Computed values

formula; symmetry; system; lab value; functional; result
Bi5La8Se; I-4; -; -; r2SCAN+rVV10; "electrons per atom (filled shells, La 5d) 2.2; band centre from the Fermi level (filled shells, La 5d) -1.99 eV; electrons per atom (filled shells, La 4f) 0.1; band centre from the Fermi level (filled shells, La 4f) -1.62 eV; electrons per atom (filled shells, Bi 6s) 1.5; band centre from the Fermi level (filled shells, Bi 6s) -10.90 eV"
RhCo2Hf3; Cmmm; -; -; DFT-r2SCAN; "magnetisation 0.31 T; spin polarisation at Fermi level 54 %"
Zn5Ca; Cmcm; -; -; DFT-r2SCAN; "states at the Fermi level per eV per atom of its element (Ca 3d) 0.57; states at the Fermi level per eV per atom of its element (Zn 3d) 0.006"
Zn5Mn; Cmmm; -; -; DFT-r2SCAN; "log moment slope with log volume 0.80; hydrostatic bulk modulus 92.1 GPa"
Co2NbY2; Immm; -; -; DFT-r2SCAN; "field gradient Vzz (Y) 6.53 ×10²¹ V/m²; field gradient's asymmetry (Y) 0.92; field gradient Vzz (Nb) -6.66 ×10²¹ V/m²; field gradient's asymmetry (Nb) 0.56; quadrupole coupling size (Nb) 51.5 MHz; highest NQR line (Nb) 8.37 MHz"
C17H13N; C2/c; -; -; r2SCAN+rVV10; "mean Bader basin volume (C) 10.8 Å³; mean Bader basin volume (H) 6.4 Å³; mean Bader basin volume (N) 16.4 Å³"
scandium oxysulfide (Sc2O2S); P-3m1; biaxial ε∥ = -1.5%, (0001) plane; unstrained Sc2O2S (P63/mmc): volume 13.43 Å³/atom (diffraction); WC; volume 13 Å³ per atom
D022 niobium trialuminide (001) surface; I4/mmm; top layer 2 Al, then NbAl; -; DFT-r2SCAN; work function 4.3 eV